Y3Al5O12 garnet: calculated and measured properties

Volume
- calculated, B3LYP: 11.02 Å³/atom
- calculated, MS2: 10.79 Å³/atom
- calculated, GGA-PBE: 11.09 Å³/atom
- calculated, DFT-LDA: 10.48 Å³/atom
- calculated, HSE: 10.79 Å³/atom
- calculated, vdW-DF3-opt2: 10.9 Å³/atom
- calculated, r2SCAN+rVV10: 10.76 Å³/atom
- calculated, PBE0: 10.78 Å³/atom
- calculated, LAK: 11.02 Å³/atom
- calculated, r2SCANh: 10.76 Å³/atom
- calculated, GGA-PBEsol: 10.78 Å³/atom
- calculated, revTPSS: 10.92 Å³/atom
- calculated, SevenNet-0 (machine-learned potential): 11.15 Å³/atom
- calculated, r²SCAN: 10.83 Å³/atom
- measured: 10.83 Å³/atom (diffraction)
- measured: 10.82 Å³/atom (296 K, diffraction)
- measured: 10.80 Å³/atom (293 K, diffraction)
- measured: 10.77 Å³/atom (293 K, diffraction)

Formation energy
- calculated, SevenNet-0 (machine-learned potential): -3.309 eV/atom
- calculated, MS2: -3.401 eV/atom
- calculated, RPBE: -3.066 eV/atom
- calculated, r²SCAN: -3.577 eV/atom
- calculated, vdW-DF2: -3.664 eV/atom
- calculated, DFT-LDA: -3.657 eV/atom
- calculated, GGA-PBE: -3.258 eV/atom
- calculated, r2SCAN+rVV10: -3.642 eV/atom
- calculated, HSE: -3.418 eV/atom
- calculated, GGA-PBEsol: -3.349 eV/atom
- calculated, PBE0: -3.437 eV/atom
- calculated, HSEsol: -3.517 eV/atom
- calculated, revPBE+D3: -3.255 eV/atom
- calculated, revPBE: -3.085 eV/atom
- measured: -7177 kJ/mol, or -3.719 eV/atom (formation enthalpy, 298 K, calorimetry)

Highest zone-center phonon (calculated without LO-TO splitting)
- calculated, HSEsol: 883 cm⁻¹
- calculated, rev-vdW-DF2: 845 cm⁻¹
- calculated, PET-MAD, harmonic, on a structure that the potential relaxed and DFT didn't: 852 cm⁻¹
- calculated, HSE06+D3: 892 cm⁻¹
- calculated, GGA-PBEsol: 847 cm⁻¹
- calculated, GGA-PBE: 830 cm⁻¹
- calculated, DFT-LDA: 868 cm⁻¹
- calculated, LAK: 866 cm⁻¹
- calculated, r²SCAN: 867 cm⁻¹
- calculated, PBEsol, harmonic, on the crystal relaxed again in that: 847 cm⁻¹
- calculated, BEEF-vdW: 835 cm⁻¹
- calculated, HSE: 871 cm⁻¹
- calculated, PBE0: 871 cm⁻¹
- calculated, rVV10: 829 cm⁻¹
- measured: 857 cm⁻¹ (garnet, powder, 300 K, Raman spectroscopy)

Lattice constant a
- calculated, HSE: 11.99 Å
- calculated, r2SCANh: 11.98 Å
- calculated, LAK: 12.08 Å
- calculated, r2SCAN+D3: 11.98 Å
- calculated, DFT-LDA: 11.88 Å
- calculated, revTPSS: 12.04 Å
- calculated, revPBE: 12.18 Å
- calculated, r²SCAN: 12.01 Å
- calculated, PBE+D3: 12.03 Å
- calculated, GGA-PBE: 12.11 Å
- calculated, GGA-PBEsol: 11.99 Å
- calculated, B3LYP: 12.08 Å
- calculated, revPBE+D3: 12.03 Å
- calculated, PBE0: 11.99 Å
- measured: 12 Å (cubic)
- measured: 12.01 Å (cubic, 300 K)
- measured: 12.002 Å (garnet)

Heat capacity at 300 K
- calculated, r²SCAN: 352 J/(K mol Y3Al5O12)
- measured: 350 J/(mol K) (heat capacity, garnet, single crystal, 300 K)
- measured: 358 J/(mol K) (heat capacity, garnet, ceramic, 298 K)
- measured: 360 J/(mol K) (heat capacity, garnet)

Grüneisen parameter at 300 K
- calculated, r²SCAN: 1.34
- measured: 1.3 (bcc, high-temperature value, thermal expansion)

C44
- calculated, PBE0: 115 GPa
- calculated, r2SCAN+D3: 116 GPa
- calculated, PBE+D3: 107 GPa
- calculated, vdW-DF3-opt2: 108 GPa
- calculated, r2SCANh: 117 GPa
- calculated, r2SCAN0: 121 GPa
- calculated, vdW-DF2: 105 GPa
- calculated, DFT-LDA: 112 GPa
- calculated, r²SCAN: 115 GPa
- calculated, GGA-PBEsol: 107 GPa
- calculated, r2SCAN+rVV10: 115 GPa
- calculated, HSE: 115 GPa
- calculated, r2SCAN+D4: 116 GPa
- calculated, GGA-PBE: 105 GPa
- measured: 115 GPa (ultrasonic velocities)
- measured: 115.1 GPa (295 K)

Band gap
- calculated, DFT-LDA: 4.34 eV
- calculated, GGA-PBEsol: 4.51 eV
- calculated, r²SCAN: 5.10 eV
- calculated, HSE: 6.26 eV
- calculated, PBE0: 7.05 eV
- calculated, PBEsol-1/2, on the r2SCAN structure: 7.28 eV
- calculated, TASK, on the r2SCAN structure: 6.21 eV
- calculated, revTPSS: 4.56 eV
- calculated, G₀W₀@HSE06, on the r2SCAN structure: 7.83 eV
- calculated, r2SCAN with its own U and V, on the r2SCAN structure: 5.95 eV
- calculated, r2SCAN+D4: 5.11 eV
- calculated, GW (G₀W₀@r2SCAN): 7.42 eV
- calculated, BLYP: 4.63 eV
- calculated, GGA-PBE: 4.57 eV
- measured: 6.6 eV (garnet)
- measured: 6.2 eV (optical gap, garnet, approximate, ultraviolet absorption)
- measured: 8.0 eV
- measured: 6.9 eV (optical gap, 295 K, host exciton peak)

Density
- calculated, SCAN: 4.58 g/cm³
- calculated, HSE: 4.57 g/cm³
- calculated, GGA-PBEsol: 4.57 g/cm³
- calculated, r²SCAN: 4.55 g/cm³
- measured: 4.55 g/cm³ (cubic, synthetic)
- measured: 4.6 g/cm³ (garnet, given as specific gravity)

Shear modulus
- calculated, rev-vdW-DF2: 106 GPa
- calculated, GGA-PBEsol: 106 GPa
- calculated, BEEF-vdW: 104 GPa
- calculated, DFT-LDA: 112 GPa
- calculated, r2SCANh: 116 GPa
- calculated, PBE0: 113 GPa
- calculated, LAK: 115 GPa
- calculated, HSEsol: 116 GPa
- calculated, BLYP: 102 GPa
- calculated, GGA-PBE: 102 GPa
- calculated, r²SCAN: 113 GPa
- calculated, HSE: 113 GPa
- calculated, MS2: 111 GPa
- calculated, optB86b-vdW: 106 GPa
- measured: 114 GPa (single crystal, 295 K, from measured single-crystal elastic constants)
- measured: 115.7 GPa (ceramic)
- measured: 113 GPa